Compound  Symmetry  Functional  Mn²⁺ photoluminescence (PL) energy [eV]
olivine-type CaYGaO4  Pnma  a hybrid's calculation of manganese's light (HSE06 ΔSCF on r²SCAN+U's structure, scaled to measurement)  2.27
Mg₃ZnO₄  P6₃/mmc  a hybrid's calculation of manganese's light (HSE06 ΔSCF on r²SCAN+U's structure, scaled to measurement)  1.65